BaPb3 (Pm-3m) by GW (G0W0 from PBE) -> computed band gap 0.00 eV [expt.: BaPb3 (R-3m): band gap = 0 eV (a metal, no gap)]
Sr2PtAuN (P4/mmm) by HSE06 hybrid DFT -> computed band gap 0.00 eV
C26H30N12O8 (P-1) by HSE06 hybrid DFT -> computed band gap 3.85 eV
OsGe2 (C2/m) by PBE+D3 -> computed band gap 0.00 eV